DFT results

monoclinic La8PtCu2 in #12
functional: r2SCAN
E above hull: 39 meV/atom
E_coh per atom: 4.36 eV/atom
N(E_F): 0.88 per eV per atom
unenhanced Sommerfeld coefficient γ: 22.9 mJ/(mol K²)
ρ: 7.21 g/cm3
formation enthalpy with spin-orbit coupling: -0.274 eV/atom

SrNbO3 in R-3c
functional: r2SCAN
E above hull: 2 meV/atom
E_coh per atom: 6.44 eV/atom
N(E_F): 0.25 per eV per atom
unenhanced Sommerfeld coefficient γ: 2.95 mJ/(mol K²)
ρ: 5.79 g/cm3

monoclinic RuRh2Pt in #12
functional: r2SCAN
E above hull: 32 meV/atom
E_coh per atom: 5.72 eV/atom
N(E_F): 1.04 per eV per atom
unenhanced Sommerfeld coefficient γ: 9.80 mJ/(mol K²)
ρ: 14.85 g/cm3
formation enthalpy with spin-orbit coupling: -0.011 eV/atom

tetragonal ScMgGe2 in #123
functional: r2SCAN
E above hull: 150 meV/atom
E_coh per atom: 3.80 eV/atom
N(E_F): 0.48 per eV per atom
unenhanced Sommerfeld coefficient γ: 4.56 mJ/(mol K²)
ρ: 4.84 g/cm3

tetragonal NbV2Al in #123
functional: r2SCAN
E above hull: 76 meV/atom
E_coh per atom: 5.10 eV/atom
N(E_F): 0.24 per eV per atom
unenhanced Sommerfeld coefficient γ: 2.24 mJ/(mol K²)
ρ: 5.93 g/cm3

tetragonal Ca2Ni4SnAs3 in #115
functional: r2SCAN
E above hull: 59 meV/atom
E_coh per atom: 4.09 eV/atom
N(E_F): 0.58 per eV per atom
unenhanced Sommerfeld coefficient γ: 13.7 mJ/(mol K²)
ρ: 6.46 g/cm3
formation enthalpy with spin-orbit coupling: -0.625 eV/atom

tetragonal Nb6MoRu in #139
functional: r2SCAN
E above hull: 0.0 meV/atom
E_coh per atom: 6.49 eV/atom
N(E_F): 0.60 per eV per atom
unenhanced Sommerfeld coefficient γ: 11.28 mJ/(mol K²)
ρ: 9.18 g/cm3

ZrNbSi in P4/nmm
functional: r2SCAN
E above hull: 13 meV/atom
E_coh per atom: 6.39 eV/atom
N(E_F): 0.41 per eV per atom
unenhanced Sommerfeld coefficient γ: 2.88 mJ/(mol K²)
ρ: 6.46 g/cm3

triclinic Ni2Ru3Ir6 in #2
functional: r2SCAN
E above hull: 58 meV/atom
E_coh per atom: 6.43 eV/atom
N(E_F): 1.03 per eV per atom
unenhanced Sommerfeld coefficient γ: 26.7 mJ/(mol K²)
ρ: 17.68 g/cm3
formation enthalpy with spin-orbit coupling: 0.009 eV/atom

Ni2Zn3Sn2 in P63/mmc
functional: r2SCAN
E above hull: 0.0 meV/atom
E_coh per atom: 3.08 eV/atom
N(E_F): 0.28 per eV per atom
unenhanced Sommerfeld coefficient γ: 4.55 mJ/(mol K²)
ρ: 8.17 g/cm3
formation enthalpy with spin-orbit coupling: -0.191 eV/atom

orthorhombic Ta3Mo in #65
functional: r2SCAN
E above hull: 30 meV/atom
E_coh per atom: 7.47 eV/atom
N(E_F): 0.96 per eV per atom
unenhanced Sommerfeld coefficient γ: 9.08 mJ/(mol K²)
ρ: 15.28 g/cm3
formation enthalpy with spin-orbit coupling: -0.099 eV/atom

tetragonal Cu2AuSbS4 in #121
functional: r2SCAN
E above hull: 99 meV/atom
E_coh per atom: 3.38 eV/atom
N(E_F): 0.04 per eV per atom
unenhanced Sommerfeld coefficient γ: 0.80 mJ/(mol K²)
ρ: 5.77 g/cm3
formation enthalpy with spin-orbit coupling: -0.178 eV/atom

tetragonal YFe2Ge2 in #139
functional: r2SCAN
E above hull: 0.0 meV/atom
E_coh per atom: 4.72 eV/atom
N(E_F): 0.32 per eV per atom
unenhanced Sommerfeld coefficient γ: 3.80 mJ/(mol K²)
ρ: 6.88 g/cm3
measured: Sommerfeld coefficient 100 mJ/(mol K²) (roughly)

rhombohedral Mg2Pd3Sb2 in #160
functional: r2SCAN
E above hull: 27 meV/atom
E_coh per atom: 3.59 eV/atom
N(E_F): 0.39 per eV per atom
unenhanced Sommerfeld coefficient γ: 6.44 mJ/(mol K²)
ρ: 7.74 g/cm3
formation enthalpy with spin-orbit coupling: -0.609 eV/atom

monoclinic LiCo2Cl6 in #15
functional: r²SCAN+U+rVV10
E above hull: 122 meV/atom
N(E_F): 0.40 per eV per atom
unenhanced Sommerfeld coefficient γ: 8.55 mJ/(mol K²)
ρ: 2.75 g/cm3

tetragonal Mg4Rh5In in #123
functional: r2SCAN
E above hull: 19 meV/atom
E_coh per atom: 4.15 eV/atom
N(E_F): 0.41 per eV per atom
unenhanced Sommerfeld coefficient γ: 9.8 mJ/(mol K²)
ρ: 7.98 g/cm3

monoclinic Ni3PdCu in #12
functional: r2SCAN
E above hull: 81 meV/atom
E_coh per atom: 4.36 eV/atom
N(E_F): 0.96 per eV per atom
unenhanced Sommerfeld coefficient γ: 11.35 mJ/(mol K²)
ρ: 9.84 g/cm3

monoclinic CrNiRu in #11
functional: r2SCAN
E above hull: 88 meV/atom
E_coh per atom: 4.72 eV/atom
N(E_F): 0.86 per eV per atom
unenhanced Sommerfeld coefficient γ: 6.09 mJ/(mol K²)
ρ: 9.59 g/cm3

orthorhombic Hf8RuTe6 in #59
functional: r2SCAN
E above hull: 32 meV/atom
E_coh per atom: 5.47 eV/atom
N(E_F): 0.45 per eV per atom
unenhanced Sommerfeld coefficient γ: 15.9 mJ/(mol K²)
ρ: 10.04 g/cm3
formation enthalpy with spin-orbit coupling: -0.744 eV/atom

orthorhombic SrCu2Ga in #59
functional: r2SCAN
E above hull: 16 meV/atom
E_coh per atom: 3.37 eV/atom
N(E_F): 0.46 per eV per atom
unenhanced Sommerfeld coefficient γ: 4.28 mJ/(mol K²)
ρ: 5.73 g/cm3

orthorhombic PtIn3 in #62
functional: r2SCAN
E above hull: 72 meV/atom
E_coh per atom: 3.61 eV/atom
N(E_F): 0.28 per eV per atom
unenhanced Sommerfeld coefficient γ: 2.64 mJ/(mol K²)
ρ: 10.38 g/cm3
formation enthalpy with spin-orbit coupling: -0.374 eV/atom

tetragonal Pt2Cu3Au in #123
functional: r2SCAN
E above hull: 10 meV/atom
E_coh per atom: 4.55 eV/atom
N(E_F): 0.40 per eV per atom
unenhanced Sommerfeld coefficient γ: 5.64 mJ/(mol K²)
ρ: 15.61 g/cm3
formation enthalpy with spin-orbit coupling: -0.134 eV/atom

monoclinic Mg2Ag3Zn4 in #12
functional: r2SCAN
E above hull: 56 meV/atom
E_coh per atom: 2.07 eV/atom
N(E_F): 0.26 per eV per atom
unenhanced Sommerfeld coefficient γ: 5.40 mJ/(mol K²)
ρ: 7.25 g/cm3

tetragonal La4PtZn3 in #123
functional: r2SCAN
E above hull: 42 meV/atom
E_coh per atom: 3.76 eV/atom
N(E_F): 0.87 per eV per atom
unenhanced Sommerfeld coefficient γ: 16.40 mJ/(mol K²)
ρ: 7.57 g/cm3
formation enthalpy with spin-orbit coupling: -0.529 eV/atom